Computed values

orthorhombic BaCa₂Si₆ in Immm
functional: DFT (r2SCAN)
average Bader charge of Ba: 1.34 e
average Bader charge of Ca: 1.30 e
average Bader charge of Si: -0.66 e

P63/mmc LaSeF(0001) on R-3m RbSmS2(0001)
functional: r²SCAN+rVV10
work of separation: 1.15 J m-2
shortest nearest-neighbour distance across the interface: 2.57 Å
interfacial dipole: 3.13 eV

Y₃Sc₂Al₃O₁₂ garnet
functional: DFT (r2SCAN)
ΔEf: -3.71 eV atom⁻¹

tetragonal EuZn₂Ge₂ in P4/nmm
functional: DFT (r2SCAN)
average on-site harmonic force constant for europium: 63 N/m
average on-site harmonic force constant for zinc: 83 N/m
average on-site harmonic force constant for germanium: 106 N/m

tetragonal Sr₂FeSnO₆ in P4/mmm
functional: r²SCAN+U
unscreened Drude plasma frequency ħω_p: 2.14 eV
minimum unscreened plasma energy over polarizations: 0.43 eV
energy of the lowest-lying plasmon: 1.15 eV
width of the transparency window above the plasmon: 0.05 eV
solar absorptance at zero transmittance: 77 %
luminous transmittance of a 10 nm thick film: 75 %

cubic NbPtGa in F4̄3m
functional: DFT (r2SCAN)
ratio of bulk to shear moduli (K/G): 2.44
longitudinal speed of sound: 5.09 km s⁻¹
vt: 2.62 km s⁻¹
average sound velocity: 2.93 km s⁻¹
θD: 332 K
minimum phonon thermal conductivity: 0.83 W/(m·K)

SnON in C2/m
functional: r²SCAN+rVV10
hole mass along the b-axis: 0.42 m0
hole effective mass along a direction 16° from [101̄]: 2.9 m0
hole effective mass along a direction 19° from [101]: 3.4 m0

orthorhombic NbMo₄Si in Amm2, [001] axis strained uniaxially by +2%
functional: DFT-PBEsol
remark: without LO-TO splitting
top zone-centre optical mode: 318 1/cm

orthorhombic PbHgZn₂Te₄ in Pmm2, neutral Zn monovacancy, 32-atom cell, chemical potentials of the pure elements
functional: DFT-PBEsol
defect formation energy: 1.20 eV

VRuRhIr in Pmmm
functional: DFT (r2SCAN)
highest zero-field quadrupole resonance frequency of the Ru nuclei: 4.10 MHz
electric field gradient Vzz at Rh: -1.78 ×10²¹ V/m²
quadrupole asymmetry parameter for rhodium: 0.68

BaLaCuO2(BO3) in P4bm
functional: DFT (r2SCAN)
1D u_rms(Ba) at 0 K: 0.037 Å
1D u_rms(La) at 0 K: 0.032 Å
1D u_rms(Cu) at 0 K: 0.039 Å
1D u_rms(B) at 0 K: 0.053 Å
1D u_rms(O) at 0 K: 0.062 Å

tetragonal Mg₇NiO₈ in P4/mmm
functional: r²SCAN+U with the gap of HSE06, with independent particles
film extinction coefficient at 193 nm: 0.15
index of refraction of the film at 193 nm: 1.86

trigonal Nb₃SeICl₆ in P3m1
functional: r²SCAN+rVV10
ΔE(VB1–VB2): 0.01 eV

rhombohedral AgAl₃(BO₃)₄ in R32
functional: DFT (r2SCAN)
elastic modulus c11: 412 GPa
elastic modulus c12: 158 GPa
elastic modulus c13: 83.2 GPa
elastic modulus c33: 230 GPa
elastic modulus c44: 70.8 GPa
elastic modulus c14: 16.3 GPa

AgCuS in Pnma, Co on Cu's site
functional: hybrid DFT (HSE06)
charge-state transition level (0/1+) referenced to the VBM: 0.24 eV
charge-state transition level (0/1+) under the CBM: 0.98 eV

SrCaGe in P4/nmm
functional: GW (G0W0 from r²SCAN)
calculated Eg^dir: 1.170 eV

tetragonal Ni₂HfGe₂ in P4/nmm, neutral Ni monovacancy (5-fold site), 40-atom cell, chemical potentials of the pure elements
functional: TM
remark: doubtful: it includes the strain energy of another functional's geometry
defect formation energy: 1.30 eV

tetragonal MgVPt₆ in P4/mmm
functional: DFT (r2SCAN)
electric field gradient Vzz at Mg: 0.27 ×10²¹ V/m²
quadrupole asymmetry parameter for magnesium: 0.00
abs(CQ) for Mg: 1.31 MHz
highest zero-field quadrupole resonance frequency of the Mg nuclei: 0.393 MHz
electric field gradient Vzz at V: -2.02 ×10²¹ V/m²
quadrupole asymmetry parameter for vanadium: 0.00

monoclinic C₁₅H₁₆O₃S in Pc
functional: r²SCAN+rVV10
energy above the ground-state hull: 208 meV/atom
cohesive energy Ec: 4.86 eV atom⁻¹
ρ: 1.47 g/cm³

Mg12In3Bi in P4/mmm
functional: DFT (r2SCAN)
reflectance at a wavelength of 450 nm: 79 %
reflectance at a wavelength of 550 nm: 79 %
reflectance at a wavelength of 633 nm: 79 %
reflectance at a wavelength of 650 nm: 79 %

monoclinic RbMn(CN)₃ in P2₁/c
functional: DFT (r2SCAN)
rigidity modulus: 11.9 GPa
elastic modulus: 31.1 GPa
negative ratio of transverse to axial strain: 0.31
ρ: 2.71 g/cm³
bulk modulus: 27.1 GPa
AU: 2.1

B2 YAu in Pm3̄m
functional: PBE+D3
average volume per atom: 22.5 Å³/atom
experiment: volume 22.54 Å³/atom (diffraction)

C6H5BrN2 in P-1, at 1 GPa
functional: rVV10
average volume per atom: 11.2 Å³/atom

ilmenite-type MnSnO₃
functional: r²SCAN+U
percent change in lattice parameter a per 1% change in volume: 0.24
percent expansion of the c axis for 1% volume expansion: 0.52